compound & symmetry & system & method & remark & magnetization M [μ_B/atom] & measured \\
\hline
PaCr2CuO8 & I-4m2 & - & r2SCAN+U & - & 0.00 & - \\
CrCoCu2O4 & C2/m & (001) plane strained biaxially by -1.2% & DFT-HSE06 & - & 0.00 & - \\
Pt5NiTi6 & C2/m & - & DFT-r2SCAN & - & 0.00 & - \\
barite-type CaSO4 & - & - & DFT-r2SCAN & - & 0.00 & - \\
MnTi4 & P213 & - & DFT-r2SCAN & - & 0.02 & - \\
Ir13Fe3 & Amm2 & - & DFT-r2SCAN & - & 0.00 & - \\
Al4Fe9La & I4/mcm & - & DFT-r2SCAN & - & 1.47 & - \\
Al5Mn2Mo & I4/mmm & -4.5% uniaxial strain parallel to [100] & HSEsol & - & 0.84 & - \\
BaTe3 & P-421m & - & r2SCAN+rVV10 & - & 0.00 & - \\
BeTaTe & Cmcm & - & DFT-r2SCAN & - & 0.00 & - \\
MnCd3I8 & R-3m & - & r2SCAN+U+rVV10 & - & 0.00 & - \\
MoPdAgO5 & C2/c & - & DFT-r2SCAN & - & 0.12 & - \\
TaFeRuIr & Pmmm & - & DFT-r2SCAN & - & 0.00 & - \\
VZrBr6 & P-31m & 3 GPa & r2SCAN+D3(BJ) & - & 0.00 & - \\
B2 NiGa & Pm-3m & - & DFT-r2SCAN & - & 0.00 & - \\
CoHPO3·H2O & Pca21 & - & r2SCAN+U+rVV10 & - & 0.00 & - \\
RhCoCsSe3 & P21/m & - & r2SCAN+rVV10 & - & 0.00 & - \\
Ti3MoC4 & Pm-3m & - & DFT-r2SCAN & - & 0.00 & - \\
MoTiTe3F & P3m1 & - & r2SCAN+rVV10 & - & 0.17 & - \\
Ba3PtV4P8O32 & P1 & - & r2SCAN+U & the magnetic order is undecided & 0.04 & - \\
AuPtPd2 & R3m & - & DFT-r2SCAN & - & 0.21 & - \\
Ni7Fe3 & C2/m & - & DFT-r2SCAN & - & 1.42 & Fe0.3Ni0.7 (alloy, Fm-3m): saturation moment per atom = 1.26 μB (magnetisation) \\
MoZr2 & C2/m & - & DFT-r2SCAN & - & 0.27 & - \\
Pt12CoMn3 & P4/mmm & - & DFT-r2SCAN & - & 1.08 & - \\